First-principles data

## SnSi₃O₈ (Cmmm)
HSE06@PBE results
calculated band gap: 5.39 eV

## TlSbSe₂ (P6₃mc)
r2SCAN+rVV10 results
formation energy: -0.38 eV/atom

## MgHo₂Ge₂ (P4/mbm), element: Mg
r2SCAN, with a core hole results
mean Mg 2p3/2 binding energy with a core hole: 49.42 eV
range of the Mg 2p3/2 binding energies over the sites: 0.00 eV

## Sr₃OI₃Cl (P1̄)
an optimally tuned hybrid (PBE-based) results
tuned share of exact exchange at short range: 46.7 %
spread of the Wannier function that it's tuned on: 2.47 Å²

## potassium cyanamide (K₂CN₂) (I4/mmm)
hybrid DFT (HSE06) results
calculated least direct gap: 4.20 eV

## wurtzite silicon carbide, -0.8% biaxial strain parallel to (0001)
GFN1-xTB (tight binding) results
calculated band gap: 2.59 eV
experiment: unstrained SiC (2H, P63mc): band gap 3.2 eV

## GaBAs2 (P-4m2), +2% biaxial strain in the (001) plane, other dimensions held
PBEsol0 results
calculated smallest direct gap: 1.917 eV

## CoTeO4 (I41md)
hybrid DFT (HSE06) results
calculated band gap: 0.41 eV
experiment: CoTeO4 (dirutile-type monoclinic, P21/c): band gap 2.42 eV (optical absorption spectroscopy)

## wurtzite AlN (P63mc), +1% uniaxial strain along [0001]
DFT (PBE) results
mean electron effective mass: 0.29 m_e

## half-Heusler RhZrSb
r2SCAN+rVV10, harmonic results
top of the phonon spectrum by r2SCAN: 250 cm⁻¹
most imaginary phonon (negative, or 0 if there is none) by r2SCAN: 0 cm⁻¹
lowest optical phonon at Γ (negative if imaginary) by r2SCAN: 187 cm⁻¹
mean frequency of Sb's vibrations by r2SCAN: 153 cm⁻¹
root-mean-square displacement of Sb along one axis at 0 K by r2SCAN: 0.032 Å
mean force constant of Sb by r2SCAN: 182 N/m

## Zn₃Co (Pm3̄m)
DFT (r2SCAN) results
net magnetic moment: 0.00 μB/atom

## Bi₂Pb₃O₃ (C2/m)
a learned potential, on a structure that the potential relaxed and DFT didn't results
volume by a learned potential, on a structure that it relaxed and DFT didn't: 24.59 Å³ per atom
formation energy by a learned potential, on a structure that it relaxed and DFT didn't: -0.782 eV per atom
energy above rivals by a learned potential, on a structure that it relaxed and DFT didn't: 66 meV per atom

## WOsAl (P4/nmm)
DFT (r2SCAN) results
net magnetic moment: 0.00 μB/atom

## fluorite-type CuAl2 (Fm-3m)
DFT (PBE) results
volume: 16.4 Å³/atom
experiment: CuAl2 (I4/mcm): volume 14.96 Å³/atom (diffraction)

## AlB2-type magnesium diboride (P6/mmm)
DFT (r2SCAN) results
density of states within about 0.2 eV of the Fermi level: 0.219 states/eV per atom
mean Fermi velocity: 8.731 10⁵ m/s
Drude plasma energy (mean over directions): 7.125 eV
Drude plasma energy (in the basal plane): 7.288 eV
Drude plasma energy (along c): 6.787 eV
resistivity times mean free path, ρλ (mean over directions): 9.233 10⁻¹⁶ Ω m²
experiment: plasma energy 6.3 eV (in the basal plane, 295 K, ellipsometry and reflectivity), plasma energy 6.3 eV (roughly, along c, from the spectral weight below 1.7 eV, at room temperature, by ellipsometry and reflectivity, on a single crystal)

## Mn₄Cu₃NaO₁₂ (Im3̄)
DFT (r2SCAN) results
largest atomic moment: 2.39 μB
magnetisation: 0.64 T
size of the spin polarisation at Fermi level: 100 %
lead of parallel spins over the best other order: 12 meV per magnetic atom